DFT results

## Rb8Ge4Sb4O3S13I4 (P1)
Meep, on r²SCAN+rVV10 with the gap of HSE06 results
wire grid polarizer contrast ratio at 193 nm: 45.0 dB
193 nm transmittance as a wire-grid polarizer: 27 %

## P-6m2 TaN(10-10) on I4/mmm NbPd3(001)
r²SCAN+rVV10 results
ideal work of separation (W_sep): 3.25 J m-2
shortest film–substrate distance: 2.05 angstrom
contact potential Vc: 0.70 eV

## cubic RuSmBa2O6 (#225)
r2SCAN results
remark: 4f levels left out
convex hull distance ΔE_hull: 0.0 meV atom⁻¹
density ρ: 6.84 g/cm3
total magnetic moment μ_tot excluding 4f electrons: 0.00 μB per formula unit

## orthorhombic Sn4SSeTe2 (#25)
r2SCAN results
density ρ: 5.890 g/cm3
⟨dNN⟩: 2.918 angstrom
lattice constant a: 4.306 angstrom
cell length b: 6.202 angstrom
c: 8.878 angstrom
average of the 6 shortest interatomic distances from the Sn site: 3.104 angstrom

## Ca3GeBr8 (R-3m)
r²SCAN + SOC results
spin-orbit-induced spin splitting in the valence band: 0.00 meV
α (VB spin splitting): 0.00 eV Å
conduction-electron spin splitting: 0.00 meV
conduction-band spin-splitting coefficient α: 0.00 eV Å

## (100)-oriented orthorhombic YBaNO surface (#29), film thickness 7.1 Å
mBEEF results
remark: doubtful: it includes the strain energy of another functional's geometry
surface energy σ: 0.80 J m-2

## monoclinic yttria (#12), magnesium dopant on an yttrium site, Wyck. 4i, x/a = 0.47, y/b = 0, z/c = 0.19
r²SCAN with HSE06 band edges results
full width at half maximum of the emission band at 300 K for electron capture at charge 0: 0.72 eV

## Sc3Cu2Zn (P4/mmm), +1% uniaxial strain along [110], other dimensions held
MACE-MPA-0 (machine-learned potential) results
lowest zone-center optical phonon frequency (negative if imaginary): 87.87 1/cm

## Hf2MoZn2 (Cmmm)
PBEsol results
remark: without LO-TO splitting
top zone-centre optical mode: 260 1/cm

## RbInTeSe (R3m)
HSE06 results
theoretical energy band gap: 1.22 eV

## tetragonal CdBaAsF (#129), ε_[001] = -0.75%, uniaxial
GW (G₀W₀@HSE06) results
theoretical energy band gap: 1.91 eV

## ε-indium monoselenide (#187), nickel dopant on an indium site (site 2 of 2), 1/16 substitution
HSE06+D3(BJ) results
remark: doubtful
theoretical largest energy gap near the Fermi level: 0.226 eV
experiment: undoped InSe (P-6m2): band gap 1.31 eV (4 K, near-band-edge photoluminescence peak)